Simulation summary

compound  symmetry  system  theory  remark  result  expt.
BiRh₄Y  F4̄3m  -  r²SCAN  -  electric field gradient V_zz at Y 0.00 ×10²¹ V/m²; electric field gradient V_zz at Rh -4.50 ×10²¹ V/m²; asymmetry parameter η of the Rh EFG tensor 0.00; electric field gradient V_zz at Bi 0.00 ×10²¹ V/m²  -
HfAs₂O₆F₂  P3̄m1  -  r2SCAN+D3(BJ)  doubtful  harmonic mean of the directional hole effective masses 2.328 m0  -
sillenite-type TiBi₁₂O₂₀  -  -  GGA-PBE  -  average volume per atom 17 Å3/atom  volume 16.09 Å³/atom (293 K, diffraction)
Mg2SnMoSe6  P-1  -  r2SCAN+rVV10  -  density 5.28 g/cm^3; energy relative to competing phases 77 meV atom⁻¹; cohesive energy per atom 3.80 eV/atom; DOS at the Fermi level 0.20 per eV per atom  -
Zn₄Ti₂La  I4/mmm  -  GGA-PBEsol  -  elastic stiffness c33 184.3 GPa; elastic stiffness c44 54.28 GPa; ν_H 0.232; v_L (polycrystal) 5.104 km s⁻¹; transverse acoustic velocity v_T in polycrystalline form 3.015 km s⁻¹; θ_D from the mean sound velocity 385.0 K  -
TiPtAl2  P4/mmm  -  MS-PBEl  -  average volume per atom 15 Å3/atom  -
corundum aluminum oxide  R3̄c  carbon interstitial migration, -2 charge state  r²SCAN  -  barrier to long-range migration in three dimensions 2.14 eV  -
InSc₂S  R3̄m  uniaxial [11̄00] strain of +3%, laterally clamped  r²SCAN  -  average nearest-neighbour interatomic distance 2.691 Å; shortest S nearest-neighbour distance 2.556 Å; longest S bond length in the first coordination shell 2.587 Å  -
GaFe₅Ge₂  I4/mmm  (101)-oriented surface  RPBE  -  RPBE adsorption energy of C 2.40 eV  -
Y2ZrRh3  P-3m1  -  r²SCAN  -  elastic constant C11 186 GPa; elastic constant C12 115 GPa; elastic constant C13 106 GPa; elastic constant C33 166 GPa; elastic constant C44 31.6 GPa; elastic constant C14 7.2 GPa  -
SrVNO2  Ima2  -  GGA-PBEsol  doubtful  average ε_∞ 7.407; directionally averaged long-wavelength refractive index 2.722  -
FrCeAgTe3  P21/m  -  r2SCAN+rVV10  -  number of electrons in occupied 4d states per Ag atom 9.9; centroid of the occupied Ag 4d PDOS (E_VBM = 0) -4.02 eV; number of electrons in occupied 5d states per Ce atom 2.2; number of electrons in occupied 4f states per Ce atom 1.1; centroid of the occupied Ce 4f PDOS (E_VBM = 0) -0.99 eV; number of electrons in occupied 5s states per Te atom 1.7  -
LaFeAl4  Pmma  -  r²SCAN  -  shear modulus G 58.4 GPa; elastic modulus 141 GPa; Poisson ratio 0.21; density 4.53 g/cm^3; incompressibility K 79.6 GPa; Ranganathan–Ostoja-Starzewski anisotropy index 0.37  -
Pr₂C₃O₉  I2₁3  -  r²SCAN  4f levels left out  energy above the hull (EAH) 0.0 meV atom⁻¹; density 3.63 g/cm^3  -
PdNiAg₂F₆  P1̄  -  r2SCAN+U shifted to the HSE06 gap  -  direct absorption onset at α = 1 μm⁻¹ 3.12 eV; computed blueshift of the absorption onset from the bandgap 0.14 eV; direct absorption onset at α = 10 μm⁻¹ 3.98 eV; α_direct at λ = 589 nm 0.00 per μm; ideal solar cell efficiency for a 0.5 μm thick absorber with direct absorption only 3.3 %  -
Li2BiS3  P-1  -  r²SCAN  -  electric field gradient V_zz at Bi -33.4 ×10²¹ V/m²; asymmetry parameter η of the Bi EFG tensor 0.46; magnitude of the Bi quadrupole coupling constant 341 MHz; maximum bismuth nuclear quadrupole resonance (NQR) frequency 55.8 MHz  -